* Hf2Zr2Nb2C3N3 in Pm, #6: PET-OMat-S (machine-learned potential) E_f -1.27 eV/atom
* NdFeO3 in R-3c, #167: DFT (r2SCAN) E_f -2.72 eV/atom [experiment: NdFeO3 (Pnma): formation enthalpy -1362 kJ/mol (298.15 K)]
* Si2Ge3C3 in R3m, #160: revPBE E_f 0.45 eV/atom
* KHgAs in P63/mmc, #194: hybrid DFT (HSE06) E_f -0.42 eV/atom
* BaTe2 in I4/mmm, #139: DFT (PBE) E_f -1.12 eV/atom
* BaAg6O8 in Fm-3m, #225: DFT (r2SCAN) E_f -0.48 eV/atom
* Li2TeCl6 in P-31m, #162: r²SCAN+rVV10 E_f -1.34 eV/atom
* SrAuAs in P63/mmc, #194: HSEsol E_f -1.02 eV/atom